Calculated properties

Task: estimate the r2SCAN meta-GGA result for RbEuP4O12 (space group P21/c).
Answer: net magnetic moment 0.33 μB/atom

Task: estimate the r²SCAN + spin-orbit coupling result for BaFeF6 (space group I4/mmm).
Answer: spin magnetisation 0.27 T

Q: What does SevenNet-l3i5 (machine-learned potential) give for TiW3Co8 (space group P-4m2) (remark: without LO-TO splitting)?
A: The highest zone-center phonon frequency is 372 cm-1.

Q: What does HSE06 hybrid DFT give for LiH₂OCl (space group Pmma, #51)?
A: The volume is 11.3 Å³/atom.
In the lab, LiH2OCl (Cmcm) shows a volume of 11.26 Å³/atom (173 K, diffraction).

Task: estimate the r²SCAN+U result for TlNiO₃ (thallium nickelate) (space group Pnma, #62).
Answer: interband ε2 (3 eV) 4.8 and interband ε2 (5 eV) 5.4

Q: What does r²SCAN+rVV10 give for C₅H₄CuN₃O (space group Pnma, #62)?
A: The energy above hull is 247 meV/atom, the cohesive energy is 5.03 eV/atom and the density is 2.11 g/cm³.

Q: What does r²SCAN shifted to the HSE06 gap give for Ca₂UH₈ (space group Immm, #71)?
A: The refractive index at long wavelengths is 2.24, the electronic permittivity is 5.02, the refractive index at 589 nm is 2.37, the birefringence at long wavelengths is 0.150, the birefringence at 589 nm is 0.240 and the onset of direct absorption at 1 per μm is 2.37 eV.

Q: What does r2SCAN meta-GGA give for BaGa₄Sb₂O₁₂ (space group I4/m, #87)?
A: The mean Bader charge (Ba) is 1.70 e, the mean Bader charge (Ga) is 2.02 e, the mean Bader charge (Sb) is 3.07 e and the mean Bader charge (O) is -1.32 e.

Q: What does r²SCAN with HSE06 band edges give for interstitial H in Cu2BeSnSe4 (space group I-4)?
A: The emission width at 300 K (hole capture at charge -1) is 0.22 eV.

Task: estimate the r2SCAN meta-GGA result for Sc₂Ni₂Zn₃ (space group C2/m, #12).
Answer: states at the Fermi level per eV per atom of its element (Sc 3d) 0.77, states at the Fermi level per eV per atom of its element (Ni 3d) 0.32 and states at the Fermi level per eV per atom of its element (Zn 3d) 0.013

Task: estimate the HSE06 hybrid DFT result for GeSeS (space group I2₁2₁2₁, #24).
Answer: calculated least direct gap 2.91 eV

Q: What does HSE06 hybrid DFT give for Cl on O's site in BaSr2O3 (space group P-3m1) (site 1b at 0 0 0.5) (remark: further charges may be stable)?
A: The transition level above valence band (+1/0) is 4.14 eV and the transition level below conduction band (+1/0) is 0.01 eV.

Task: estimate the r2SCAN meta-GGA result for YTiZn₂ (space group P4/mmm, #123).
Answer: absorption of a small sphere in water (400 to 700 nm) 16 μm²/μm³ and absorption of a small sphere in water (700 to 1350 nm) 5.5 μm²/μm³

Task: estimate the r2SCAN meta-GGA result for Fe₃N (triiron nitride) (space group C222₁, #20).
Answer: reflectance (450 nm) 51 %, reflectance (550 nm) 56 %, reflectance (633 nm) 56 % and reflectance (650 nm) 56 %

Task: estimate the HSE06 hybrid DFT result for LuN₂ (space group Fm3̄m, #225) (with the lattice vectors of NpN₂).
Answer: calculated band gap 0.00 eV

Q: What does r2SCAN meta-GGA give for Eu(OH)Cl (space group P6₃mc, #186)?
A: The shear modulus is 18.5 GPa, the Young's modulus is 48.4 GPa, the Poisson ratio is 0.31, the density is 4.72 g/cm³, the hydrostatic bulk modulus is 41.2 GPa and the universal anisotropy index is 0.08.